Simulation summary

InTm2 [No. 194]
functional: DFT-PBEsol
DOS within ~0.2 eV of EF: 6.102 states/eV per atom
near-EF spin polarization: -89.22 %
maximum site-projected spin moment: 1.354 μ_B

Mg2AgZn2Hg [C2/m], +0.75% biaxial strain in the (001) plane
functional: BEEF-vdW
DOS within ~0.2 eV of EF: 0.300 states/eV per atom
average in-plane normal stress (+ tensile, − compressive): 0.878 GPa

B19 TiPd [Pmma], -1.2% biaxial strain in the (100) plane
functional: hybrid DFT (HSE06)
DOS within ~0.2 eV of EF: 0.798 states/eV per atom
average band velocity magnitude at EF: 4.091 10⁵ m/s
strain-induced change in total energy: 3.489 meV/atom
average in-plane normal stress (+ tensile, − compressive): -2.824 GPa

WC-type MoC, [0001], [11-20] shear strain component = +3.6%
functional: DFT (LDA)
DOS within ~0.2 eV of EF: 0.213 states/eV per atom
average band velocity magnitude at EF: 5.758 10⁵ m/s
strain-induced change in total energy: 11.59 meV/atom
shear stress τ: 10.23 GPa

YbNi2P2 [I4/mmm], (100) surface, 5.8 Å film
functional: DFT-PBEsol
DOS within ~0.2 eV of EF: 1.570 states/eV per atom

Rh3IrCaSr [No. 160]
functional: vdW-DF
DOS within ~0.2 eV of EF: 1.028 states/eV per atom

LaVO3 [Imma]
functional: WC
DOS within ~0.2 eV of EF: 0.754 states/eV per atom
maximum site-projected spin moment: 1.143 μ_B
measured: LaVO3 (distorted perovskite, Pnma): ordered moment 1.3 μB (for V, neutron scattering)

CuIrCoSn [F-43m]
functional: DFT (LDA)
DOS within ~0.2 eV of EF: 0.643 states/eV per atom
average band velocity magnitude at EF: 3.470 10⁵ m/s

W3Mo3Si2 [No. 155], (0001) biaxial strain, ε = +2%
functional: LAK
DOS within ~0.2 eV of EF: 0.439 states/eV per atom

SrLi2Au2Al2 [R-3m], on the lattice of SrMg2Au2Al2
functional: DFT (r2SCAN)
DOS within ~0.2 eV of EF: 0.499 states/eV per atom
VRH shear modulus G: 10.85 GPa
Young's modulus (Voigt–Reuss–Hill average): 29.32 GPa
elastic stiffness constant C11: 85.36 GPa
elastic stiffness constant C12: 45.13 GPa
elastic stiffness constant C13: 18.81 GPa

ZnAgZr4 [No. 123]
functional: hybrid DFT (HSE06)
DOS within ~0.2 eV of EF: 0.561 states/eV per atom

hcp Ni, [1-100], [11-20] shear strain component = +4.5%
functional: LDA (VWN)
DOS within ~0.2 eV of EF: 1.984 states/eV per atom
average band velocity magnitude at EF: 1.994 10⁵ m/s
near-EF spin polarization: -82.13 %
maximum site-projected spin moment: 0.640 μ_B
measured: unstrained Ni (Fm-3m): ordered moment 0.6 μB (for Ni, reduced to saturation at 0 K)

Cd2Pt [No. 63]
functional: hybrid DFT (HSE06)
DOS within ~0.2 eV of EF: 0.279 states/eV per atom

CuCo2Nb [No. 225], +1.5% (001) biaxial strain, out-of-plane dimension fixed
functional: DFT (r2SCAN)
DOS within ~0.2 eV of EF: 0.355 states/eV per atom
average band velocity magnitude at EF: 3.276 10⁵ m/s
strain-induced change in total energy: 7.794 meV/atom
average in-plane normal stress (+ tensile, − compressive): 6.618 GPa

Ga2CoNb [No. 123], lattice parameters set to VCoGa2 values
functional: hybrid DFT (HSE06)
DOS within ~0.2 eV of EF: 0.244 states/eV per atom
near-EF spin polarization: -16.88 %
maximum site-projected spin moment: 1.132 μ_B

PbSn2Si [No. 122], +2% axial strain in the [110] direction
functional: AM05
DOS within ~0.2 eV of EF: 0.088 states/eV per atom

Au2Ti2C (10-11) [No. 166], 5.2 Å thin film
functional: hybrid DFT (HSE06)
DOS within ~0.2 eV of EF: 0.303 states/eV per atom

CuZr3Hf2 [No. 123]
functional: DFT-PBEsol
DOS within ~0.2 eV of EF: 1.117 states/eV per atom
VRH shear modulus G: 43.84 GPa
Young's modulus (Voigt–Reuss–Hill average): 115.9 GPa
elastic stiffness constant C11: 171.9 GPa
elastic stiffness constant C12: 62.64 GPa
elastic stiffness constant C13: 90.88 GPa

PtSrBaSi [No. 160]
functional: DFT (r2SCAN)
DOS within ~0.2 eV of EF: 0.734 states/eV per atom
average band velocity magnitude at EF: 3.271 10⁵ m/s
Drude ħω_p (rms average over x, y and z): 2.673 eV
ħω_p,ab: 3.219 eV
mean ρ0 × λ over crystal directions: 35.33 10⁻¹⁶ Ω m²
in-plane ρλ product: 25.28 10⁻¹⁶ Ω m²

CoTi [No. 221], (110) biaxial strain, ε = -1%
functional: DFT-PBEsol
DOS within ~0.2 eV of EF: 1.150 states/eV per atom
average band velocity magnitude at EF: 3.239 10⁵ m/s
near-EF spin polarization: 9.06 %
maximum site-projected spin moment: 0.722 μ_B
strain-induced change in total energy: 2.199 meV/atom
average in-plane normal stress (+ tensile, − compressive): -2.686 GPa

Al4Ga3ZnSr2 [No. 115]
functional: r²SCAN+SOC
DOS within ~0.2 eV of EF: 0.176 states/eV per atom

PtSeTe [No. 12], [010], [001] shear strain component = +2.25%
functional: r²SCAN+SOC
DOS within ~0.2 eV of EF: 0.344 states/eV per atom

MoTi5 [No. 65]
functional: OFR2
DOS within ~0.2 eV of EF: 1.334 states/eV per atom

Ca2Pd4InSn, (10-10) film, about 8 Å thick, with Mg for the outermost Ca
functional: DFT (r2SCAN)
DOS within ~0.2 eV of EF: 0.430 states/eV per atom

PtCuSb [No. 216]
functional: DFT (r2SCAN)
DOS within ~0.2 eV of EF: 0.438 states/eV per atom
average band velocity magnitude at EF: 9.316 10⁵ m/s

ZnCuHf4N2 [No. 187], lattice parameters set to Hf4AuZnN2 values
functional: DFT (r2SCAN)
DOS within ~0.2 eV of EF: 0.540 states/eV per atom

NbNi [P4/mmm], (110) surface, 13.4 Å film
functional: DFT (r2SCAN)
DOS within ~0.2 eV of EF: 0.960 states/eV per atom

Bi3Sr2 (001) [No. 52], 6.6 Å thin film
functional: hybrid DFT (HSE06)
DOS within ~0.2 eV of EF: 0.485 states/eV per atom

Zn3Cu2AgHf3 [No. 189]
functional: optB88-vdW
DOS within ~0.2 eV of EF: 0.652 states/eV per atom

WTaGeSi3 [No. 99]
functional: BEEF-vdW
DOS within ~0.2 eV of EF: 0.232 states/eV per atom

GaHf2C [No. 160]
functional: r²SCAN-L
DOS within ~0.2 eV of EF: 0.258 states/eV per atom
average band velocity magnitude at EF: 6.021 10⁵ m/s

AlRh3La2 [No. 166]
functional: hybrid DFT (HSE06)
DOS within ~0.2 eV of EF: 0.281 states/eV per atom